First-principles data

KLi5F6 (C2/m) | PBEsol | mean electronic dielectric constant ε_∞: 2.090 | isotropically averaged refractive index n(λ → ∞): 1.446
Bi3ScO6 (R-3) | r²SCAN | electron effective mass for density of states calculations: 1.3 m_0 | N_C (300 K): 3.7e+19 per cm³ | energy difference between the first and second conduction bands: 0.43 eV | hole eff. mass: 1.7 m_0 | DOS effective mass m*_DOS (holes): 3.5 m_0 | effective density of states in the valence band at 300 K: 1.6e+20 per cm³
CsK3MgI6 (R-3c) | r²SCAN | net magnetic moment μ: 0.00 μ_B/atom
I-42d CuInTe2 (110) grown on I-42d CuGaTe2 (110) | r2SCAN+rVV10 with dielectric-dependent hybrid r2SCAN band edges | valence band step from the substrate to the film: -0.01 eV
Sc2SSeTe (P21/m) | rVV10 | lowest Γ-point phonon frequency excluding acoustic modes (imaginary reported as negative): 56.76 cm^-1
Na3Tl3VBr8 (R-3m) | r2SCAN+U+rVV10 shifted to the HSE06 gap | ordinary-ray index of refraction at a wavelength of 589 nm: 1.93 | refractive index along the c axis at 589 nm: 2.03
BaS2 (Immm), (010) biaxial strain, ε_∥ = +3.6%, ε_⊥ = 0 | r²SCAN | lowest Γ-point phonon frequency excluding acoustic modes (imaginary reported as negative): 89.05 cm^-1
FrKN4 (I41/amd) | r²SCAN | nitrogen electric field gradient (V_zz): -5.62 ×10²¹ V/m² | η_Q(N): 0.28 | size of the N NMR quadrupolar coupling C_Q: 2.78 MHz | position of the highest-frequency peak in the nitrogen NQR spectrum: 2.28 MHz
Sr2AuAl6Si4 (R-3m) | r²SCAN | interband contribution to ε_2 at 3 eV: 23 | interband contribution to ε_2 at 5 eV: 8.6
Ba2FePtO6 (Fm-3m) | r2SCAN+U | interband contribution to ε_2 at 3 eV: 3.4 | interband contribution to ε_2 at 5 eV: 3.3
BaAg (Cmcm) | r²SCAN | maximum ρλ over the transport axes: 29.6 ×10⁻¹⁶ Ω m²
C12H16N2O (P-1) | r2SCAN+rVV10 | energy above the ground-state hull: 179 meV atom⁻¹ | cohesion energy: 4.70 eV atom⁻¹ | mass per unit volume: 1.27 g/cm3
K2NaAlAs2 (Ibam) | r2SCAN+rVV10 | maximum phonon frequency: 342 cm^-1 | average phonon frequency: 157 cm^-1 | Debye characteristic temperature from the first moment of the phonon spectrum: 300 K | largest phonon band gap: 19 cm^-1 | ZPVE: 29.1 meV atom⁻¹ | specific isochoric heat capacity c_v at T = 298 K: 0.508 J/g·K
Ba3ZnON2 (P4/mmm), holes | r2SCAN + spin-orbit coupling (remark: The undoped crystal's own electrons and holes change the coefficient by 10 μV/K or more up to 10¹⁸ per cm³ at 600 K and up to 10¹⁹ at 900 K, and the second set's often at heavier doping and lower temperature too. Those values, of which some even have their sign reversed, hang on the gap, and on giving electrons and holes the same relaxation time. r2SCAN usually makes a gap too narrow. HSE06 gives these bands a gap of 1.21 eV) | maximum power factor per unit relaxation time (PF/τ) at 300 K: 22 ×10¹⁰ W/(m K² s) | maximum power factor per unit relaxation time (PF/τ) at 600 K: 58 ×10¹⁰ W/(m K² s) | maximum power factor per unit relaxation time (PF/τ) at 900 K: 83 ×10¹⁰ W/(m K² s)
YBiSe3 (P21/m), F on Se's site, site 2e at 0.98 0.25 0.66 | r2SCAN+rVV10 with HSE06 band edges (remark: further charges may be stable) | emission FWHM at 300 K for hole capture in charge state 0: 0.45 eV
CdPaPuO6 (P42nm) | r2SCAN+U | spin splitting between the valence band edges: 0.45 eV | onset of opposite-spin states above the bottom of the conduction band: 0.50 eV
ordered Mg0.4Zn0.6S0.4Te0.6 (R3m) | GW (G0W0@r2SCAN) | computed E_g: 1.92 eV
W (Pm-3n), biaxial ε_∥ = -0.75%, (001) plane | mBEEF | V/N: 15.5 Å^3/atom [experiment: unstrained W (Pm-3n): volume 16.42 Å³/atom (diffraction)]
AuHg2GaTe4 (I-42m) | PBEsol | polycrystalline shear modulus in the Voigt-Reuss-Hill approximation: 16.78 GPa | Young's modulus (Voigt–Reuss–Hill average): 45.08 GPa | elastic stiffness c11: 61.31 GPa | elastic stiffness c12: 41.42 GPa | elastic stiffness c13: 41.37 GPa | elastic stiffness c33: 60.83 GPa
a-Te40Sb38Ge22 | r2SCAN with HSE06's shift (remark: a learned potential made the glass) | real part of the refractive index at 1550 nm: 5.380
CoRhZnAl (F-43m) | r²SCAN | V/N: 12.6 Å^3/atom
Cu(OH)F (010) (P21/c), outermost layer CuF, subsurface OH | r2SCAN+rVV10 | offset of the empty surface band minimum below the bulk CBM: 0.35 eV | azimuthally averaged tensile surface stress: -0.2 N/m
Hf2W4Al3C3 (C2/c) | r²SCAN | hafnium electric field gradient (V_zz): 5.88 ×10²¹ V/m² | η_Q(Hf): 0.71 | size of the Hf NMR quadrupolar coupling C_Q: 479 MHz | position of the highest-frequency peak in the hafnium NQR spectrum: 97.3 MHz
crystalline Ta3HfN4/amorphous ZrO2, with 7 interfacial O atoms per nm² | r2SCAN with HSE06 band edges (remark: a learned potential made the glass; doubtful) | Schottky barrier to the valence band: 3.275 eV
KAlH4 (Pnma) | r²SCAN | n(K 3p) per atom summed over filled states: 6.0 | centroid of the occupied K 3p PDOS (E_VBM = 0): -11.66 eV | n(Al 3p) per atom summed over filled states: 1.9 | centroid of the occupied Al 3p PDOS (E_VBM = 0): -0.76 eV | n(H 1s) per atom summed over filled states: 1.3 | centroid of the occupied H 1s PDOS (E_VBM = 0): -1.19 eV
Er2CuGe6 (Amm2) | r²SCAN | maximum ρλ over the transport axes: 36.0 ×10⁻¹⁶ Ω m²
LiI (P63mc) | r2SCAN+rVV10 | net magnetic moment μ: 0.00 μ_B/atom
Fe3TeO8 (P2) | r2SCAN+U | computed energy gap of the non-polar reference: 0.37 eV
La4Pt3Au (Pmm2) | r²SCAN | ω_p: 4.62 eV | root mean square (RMS) electron velocity on the Fermi surface: 5.21 ×10⁵ m/s | interconnect figure of merit ρλ: 12.7 ×10⁻¹⁶ Ω m² | ħω_p,min: 3.62 eV | maximum plasma frequency: 5.53 eV | product of bulk resistivity and mean free path (ρ_0λ) along the optimal axis: 9.05 ×10⁻¹⁶ Ω m²
ordered In0.8Ga0.2Sn (Cmmm) | r²SCAN | R(450 nm): 87 % | R(550 nm): 86 % | R(633 nm): 85 % | R(650 nm): 85 %
RbBiMgSe3 (P21/m) | r2SCAN+rVV10 | energy above the ground-state hull: 34 meV atom⁻¹ | cohesion energy: 3.28 eV atom⁻¹ | mass per unit volume: 4.81 g/cm3 | spin-orbit-corrected formation energy per atom: -1.019 eV atom⁻¹
NbNi7Pt4 (P-1) | r²SCAN | N(E_F) with SOC: 0.88 per eV per atom | SOC-corrected cohesive energy: 5.10 eV atom⁻¹